Calculations on beryllium zinc selenide (BeZn₃Se₄) [Pm] with DFT-PBEsol yield a calculated band gap of 1.8 eV.
With r²SCAN+rVV10 with HSE06 band edges, we obtain for the C vacancy (V_C) in C₆H₄CsNO₃ [P2₁/c] (position 4e, fractional coordinates 0.49, 0.0, 0.66, with the crystal's decomposition phases as atomic reservoirs) (remark: further charges may be stable) a formation energy with Fermi level at valence band top (charge +1) of -0.50 eV and a formation energy with Fermi level at valence band top (charge 0) of 0.46 eV.
With DFT-r2SCAN, we obtain for NbVGaC [P-3m1] a mean interband ε2 from 800 to 2500 nm of 27.
With DFT-HSE06, we obtain for LiGaSi2O6 [C2/c] a calculated band gap of 6.5 eV.
With DFT-r2SCAN, we obtain for Rb2Zn(H2P2O7)2·2H2O [P-1] an energy above hull of 0.0 meV/atom, a cohesive energy of 4.48 eV/atom and a density of 2.81 g/cm³.
With r²SCAN with HSE06 band edges, we obtain for a Ge self-interstitial (Geᵢ) in strontium magnesium germanide (SrMgGe) [Pnma] (growth conditions giving the lowest defect formation energy) a formation energy with Fermi level in mid gap of 2.33 eV.
With DFT-r2SCAN, we obtain for the Ca-Cu-Ag-Ga compound Ca₂Cu₃AgGa₄ [P-4m2] a states at the Fermi level of 0.45 per eV per atom.
With PET-OMAD-S (machine-learned potential), we obtain for SrYSi [I4/mmm] a volume of 29 Å³/atom.
With DFT-r2SCAN, we obtain for AgMgO₆Se₂ [C2/m] a Neel temperature of 47 K, a mean field temperature of 170 K, a Curie Weiss temperature of -173 K, a magnon bandwidth of 88 meV, a fastest magnon speed of 69 km/s and a slowest magnon speed of 2.4 km/s.
Calculations on As on Si's site in KSi2P3 [C2/c] (site 8f at 0.22 0.44 0.63) with r²SCAN with HSE06 band edges yield an emission width at 300 K (hole capture at charge 0) of 0.23 eV.
With DFT-r2SCAN, we obtain for INiO₆Sc [P-31c] a Neel temperature of 26 K, a mean field temperature of 35 K, a Curie Weiss temperature of -33 K, a magnon bandwidth of 9.1 meV and a fastest magnon speed of 5.8 km/s.
With HSE06+D3(BJ), we obtain for CS₂ [R-3c] (P = 8 GPa) (remark: without LO-TO splitting) a highest zone-center phonon of 1628 cm-1. Experiment gives CS2 (Cmce) at ambient pressure a highest zone-centre phonon of 1530 cm⁻¹ (ATR infrared).
Calculations on the Ni-Ga-Al compound Ni₅GaAl₂ [Cmmm] with DFT-r2SCAN yield a nearest neighbours (Ni–Ga) of 2.38 Å, a nearest neighbours (Ni–Al) of 2.44 Å and a nearest neighbours (Ni–Ni) of 2.49 Å.
Calculations on F₄ITl [C2/c] with DFT-r2SCAN yield an energy above hull of 66 meV/atom, a cohesive energy of 2.76 eV/atom, a density of 5.13 g/cm³ and a formation energy with spin-orbit coupling of -1.587 eV/atom.
Calculations on titanium tantalum oxide (TiTaO₄) [Pc] with r²SCAN+U yield a quadrupole coupling size (Ta) of 1211 MHz and a highest NQR line (Ta) of 254 MHz.
Calculations on ScPt(110) on Y₃Ge₄(001) with r²SCAN+rVV10 yield a work of separation of 2.08 J/m², a shortest distance across of 2.47 Å and a contact potential of 0.713 eV.
With DFT-r2SCAN, we obtain for alpha-AlBO₄Pb a vibrational free energy (50 K) of 92 meV/atom, a vibrational free energy (100 K) of 91 meV/atom, a vibrational free energy (200 K) of 83 meV/atom, a vibrational free energy (298 K) of 69 meV/atom, a vibrational free energy (600 K) of -5 meV/atom and a vibrational free energy (1000 K) of -155 meV/atom.
With HSE06+BSE, we obtain for Be₃CdS₃Se [Pmm2] (-3% [100] uniaxial strain) a refractive index at 589 nm with excitons of 2.528.
Calculations on the Sr-Pd-Cu-In compound SrPdCuIn [R3m] with DFT-r2SCAN (remark: metallic, and in good metals electrons carry most of the heat) yield a bulk over shear modulus of 2.35, a longitudinal sound speed of 3.57 km/s, a transverse sound speed of 1.86 km/s, a mean sound speed of 2.08 km/s, a Debye temperature of 216 K and a minimum lattice thermal conductivity of 0.49 W/(m K).
With DFT-r2SCAN, we obtain for PtInSi2 [P21/m] a formation energy of -0.4 eV/atom.
Calculations on the Ta-V-Pt-Al compound TaVPt₂Al₂ [P-4m2] with DFT-PBEsol yield a highest zone-centre vibration of the computed cell of 340.5 cm⁻¹ and an energy of mixing from TaPtAl and VPtAl in the F-43m structure of 13.78 meV/atom.
Calculations on BaBiRuO6 [P312] with DFT-r2SCAN yield a bulk over shear modulus of 2.55, a longitudinal sound speed of 4.62 km/s, a transverse sound speed of 2.35 km/s, a mean sound speed of 2.63 km/s, a Debye temperature of 309 K and a minimum lattice thermal conductivity of 0.81 W/(m K).
Calculations on LaO₆PdSb(10-10) [P-31c] (a half-occupied layer of La₂O₄ termination above PdSb) with DFT-r2SCAN yield a surface energy of 1.6 J/m2.
Calculations on potassium aluminum fluoride (K₃AlF₆) [R-3] with SOGGA yield an electron effective mass of 0.55 m_e.
With DFT-r2SCAN, we obtain for C₂O₆Ti [P2₁/c] an elastic constant (C11) of 166 GPa, an elastic constant (C12) of 19.7 GPa, an elastic constant (C13) of 14.1 GPa, an elastic constant (C22) of 144 GPa, an elastic constant (C23) of 34.1 GPa and an elastic constant (C33) of 28.5 GPa.
With r²SCAN+U, we obtain for CaFe₃O₁₃P₃ [P2₁/m] a field gradient Vzz (Ca) of -1.85 ×10²¹ V/m², a field gradient's asymmetry (Ca) of 0.76, a quadrupole coupling size (Ca) of 1.82 MHz and a highest NQR line (Ca) of 0.367 MHz.
With r²SCAN + spin-orbit coupling, we obtain for the Fe-Ni-Ir compound Fe₄NiIr₇ [P-3m1] a magnetic anisotropy constant of 12.3 MJ/m³, a magnetic anisotropy energy of 2.5 meV per magnetic atom and a spin magnetisation of 0.08 T.
With DFT-r2SCAN, we obtain for cesium sodium ruthenium fluoride (Cs₂NaRuF₆) [Fm-3m] a mean Bader charge (Cs) of 0.92 e, a mean Bader charge (Na) of 0.92 e, a mean Bader charge (Ru) of 1.77 e and a mean Bader charge (F) of -0.75 e.
Calculations on Sn substituting for Al in UAl3 [Pm-3m] (1 in 24) with DFT-r2SCAN (remark: not the ground state; doubtful: it includes the strain energy of another functional's geometry) yield a substitution energy of -0.1 eV.
Calculations on ISSc [Pmmn] with HSE06, corrected for spin-orbit coupling yield a calculated least direct gap of 2.77 eV.
With DFT-r2SCAN, we obtain for a (001) slab of Sr-Ir-In compound SrIrIn₅ [P4/mmm] a surface energy of 0.7 J/m2.
Calculations on BaCu₂EuF₂Se₂ [P4mm] with DFT-r2SCAN yield a magnetic moment of 0.9 μB/atom.